Simulation summary

Calculations on silicon-site magnesium next to silicon-site boron (Mg_Si–B_Si) in β-Si3N4 in P63/m with DFT-r2SCAN (remark: the host may rearrange around B_Si–Mg_Si(+1)) yield a (+1/0) defect level above the top of the valence band of -0.29 eV. Calculations on YCu2In5 in Immm with DFT-r2SCAN yield a Vzz(Y) of 3.97 ×10²¹ V/m², an asymmetry parameter η of the Y EFG tensor of 0.37, a Vzz(Cu) of 0.86 ×10²¹ V/m², an asymmetry parameter η of the Cu EFG tensor of 0.18, a Cu quadrupolar coupling magnitude of 4.55 MHz and a frequency of the uppermost Cu NQR line of 2.29 MHz. Calculations on Zr6PtSi2 in P-62m with DFT-r2SCAN yield a lightness in the CIE L*a*b* color space of 79, an a* coordinate in CIELAB color space of -1, a CIE 1976 b* coordinate of 4 and a C* (CIELAB color) of 4. Experimentally, unstrained MnNi3 (ordered fcc, Pm-3m) has a band gap of 0 eV (metallic, no gap). Calculations on L12 MnNi3 in Pm-3m (-0.8% biaxial strain parallel to (001)) with DFT-HSE06 yield a theoretical bandgap energy of 0.00 eV. Calculations on LaPt2Al4 in Pnma with DFT-r2SCAN yield a modulus of elasticity in shear of 50.8 GPa, a Young's modulus of elasticity of 133 GPa, a negative ratio of transverse to axial strain of 0.31, a crystal density of 8.06 g/cm³, a hydrostatic bulk modulus of 115 GPa and a universal anisotropy index A^U of 0.10. Experiment gives AlAsO4 (P3121) a formation enthalpy of -1431.1 kJ/mol (298.15 K). Calculations on AlAsO4 in Cmcm with DFT-r2SCAN yield a formation energy per atom of -2.14 eV/atom. With DFT-HSE06, we obtain for the yttrium vacancy (V_Y) in Y3IrO6 in R-3 (remark: further charges may be stable) a (-1/-2) defect level above the top of the valence band of 1.14 eV, a (-1/-2) defect level below the bottom of the conduction band of 2.71 eV, a (-2/-3) defect level above the top of the valence band of 1.53 eV and a (-2/-3) defect level below the bottom of the conduction band of 2.32 eV. Calculations on ZnGa2Al3 in P-1 with DFT-r2SCAN yield an elastic stiffness C45 of -0.1 GPa, an elastic stiffness C46 of 1.8 GPa and an elastic stiffness C56 of 0.5 GPa. Calculations on AlAs/AlAs0.875P0.125 on GaAs(110) with HSE06 + SOC yield a ΔEc (AlAs0.875P0.125 relative to AlAs) of -0.039 eV, a ΔEv (AlAs relative to AlAs0.875P0.125) of 0.057 eV, a theoretical energy gap of AlAs of 1.969 eV and a theoretical energy gap of AlAs0.875P0.125 of 1.987 eV. Calculations on CuMg3O4 in I4/mmm with r²SCAN+U+rVV10 yield a modulus of elasticity in shear of 110 GPa and a Young's modulus of elasticity of 273 GPa. Calculations on YZrIr2Al in I-4m2 ([001] axis strained uniaxially by -1.2%) with DFT-PBEsol (remark: without LO-TO splitting) yield an ω_max(Γ) of 336 1/cm. With r²SCAN shifted to the HSE06 gap, we obtain for KAg2InF6 in P21/c a photon energy at which the direct absorption coefficient reaches 1 μm⁻¹ of 4.36 eV, a theoretical optical absorption onset relative to Eg of 0.70 eV, a photon energy at which the direct absorption coefficient reaches 10 μm⁻¹ of 6.79 eV, a direct-transition absorption coefficient α(589 nm) of 0.00 per μm and a theoretical maximum power conversion efficiency of a 0.5 μm thick solar cell from direct absorption of 0.0 %. With DFT-PBEsol, we obtain for YLuZnIn in I-4m2 an electronic density of states near the Fermi level (within about 0.4 eV) of 0.655 states/eV per atom, a highest Γ-point phonon frequency of the simulation cell of 185.1 1/cm and an enthalpy of mixing ΔH_mix from the Fm-3m end members Y2ZnIn and Lu2ZnIn of 2.592 meV/atom. With DFT-r2SCAN, we obtain for YTaFe2 in P4/mmm an unscreened intraband plasma energy of 3.97 eV, a minimum unscreened ħω_p over polarizations of 2.99 eV, a lowest plasmon energy ħω_pl of 13.95 eV, a solar absorptance of an opaque sample of 45 %, a luminous transmittance of a 10 nm thick film of 26 % and a spectral width of the hyperbolic regime of 0.00 eV. Measurements on Ru2MnGe (Fm-3m) find an ordered moment of 3.8 μB (for Mn, neutron diffraction). Calculations on Heusler Ru2MnGe with HSE06+D3 yield a spin magnetic moment μS on the manganese atom of 3.70 μB. With DFT-r2SCAN, we obtain for PaRuIn in C2/m a closest Pa–Ru contact distance of 2.29 angstrom and a closest Ru–In contact distance of 2.75 angstrom. Calculations on PbSO3 in P21/m with DFT-r2SCAN yield a strongest infrared line wavenumber of 901 1/cm, an IR intensity of the most intense mode of 1130 km/mol, an infrared intensity sum of 3491 km/mol and a highest infrared-active longitudinal optical mode frequency of 1004 1/cm. With SevenNet-0 (machine-learned potential), we obtain for V2TaIr9 in P4/mmm a G_VRH of 75.20 GPa, a modulus of elasticity (Hill average) of 208.4 GPa, an elastic modulus C11 of 380.0 GPa, an elastic modulus C12 of 268.8 GPa, an elastic modulus C13 of 262.8 GPa and an elastic modulus C33 of 377.7 GPa. Calculations on FeRh5Zn4 in P4/mmm with DFT-r2SCAN yield a DOS at the Fermi level of 0.36 per eV per atom. With DFT-r2SCAN, we obtain for VRhPdCu in P4mm a Néel temperature TN of 265 K, a magnetic transition temperature from mean-field theory (MFT) of 319 K, a Curie–Weiss temperature of 179 K, a magnon bandwidth of 219 meV and a largest spin-wave velocity of 36 km s⁻¹. Calculations on silicon-site aluminum (Al_Si) in SiSe2 in I-42d (at the chemical potential limit most favorable to the defect) with r²SCAN+rVV10 with HSE06 band edges (remark: further charges may be stable) yield a midgap formation energy of -0.15 eV. Calculations on DyNiAl in P-62m with DFT-r2SCAN yield a 5d orbital population per Dy atom (occupied states) of 2.3, a centre of gravity of the occupied Dy 5d states with respect to the Fermi energy of -2.28 eV, a 3d orbital population per Ni atom (occupied states) of 8.9, a centre of gravity of the occupied Ni 3d states with respect to the Fermi energy of -1.96 eV, a 3p orbital population per Al atom (occupied states) of 2.3 and a centre of gravity of the occupied Al 3p states with respect to the Fermi energy of -2.68 eV. Calculations on the (110) surface of FeCo2Ga in Fm-3m (8.0 Å film) with DFT-r2SCAN yield a net magnetic moment μ of 1.44 μ_B/atom. Calculations on the copper vacancy (V_Cu) in Cu2HgSiTe2S2 in C2 (at the chemical potential limit most favorable to the defect) with r²SCAN with HSE06 band edges yield a ΔEf(q = 0) with the Fermi energy at the VBM of 0.68 eV and a ΔEf(q = -1) with the Fermi energy at the VBM of 0.70 eV.